Computed values

Y2FeRh2Ir2B4 (space group Fmmm) | DFT (r2SCAN) | volume per atom 13.0 Å³/atom
SrCuBi (space group I41md) | PET-OMat-S (machine-learned potential) | volume per atom 28.6 Å³/atom
V2Rh3Ir3 (space group Pmmm) | DFT (r2SCAN) | volume per atom 13.6 Å³/atom
Hf2V3Pt (space group R-3m) | mBEEF | volume per atom 15.9 Å³/atom
CaAgSb (space group Pnma), +0.5% isotropic strain within the (001) plane | DFT (r2SCAN) | volume per atom 25.2 Å³/atom; vs expt.: unstrained CaAgSb (Pnma): volume = 24.75 Å³/atom (diffraction)
Li2NiF4 (space group Imma) | r²SCAN+U | volume per atom 10.1 Å³/atom
La2NiIr3Al4 (space group P-4m2) | DFT (r2SCAN) | volume per atom 18.6 Å³/atom
Ba2Au3In4Bi (space group P-4m2) | DFT (r2SCAN) | volume per atom 27.8 Å³/atom